Measured properties

Hg(CN)2 (tetragonal, I-42d, Z = 8) by measurement -> volume of the unit cell 834 Å³, or 20.85 Å³ per atom
MgB2 (hexagonal AlB2-type, P6/mmm, Z = 1, single crystal, single-crystal X-ray diffraction) by measurement -> volume of the unit cell 29 Å³, or 9.67 Å³ per atom
Th2Al (CuAl2 type, I4/mcm, Z = 4) by measurement -> volume of the unit cell 339.5 Å³, or 28.30 Å³ per atom
K2CO3 (P21/c, 24 atoms per cell, diffraction) by measurement -> volume of the unit cell 377 Å³, or 15.71 Å³ per atom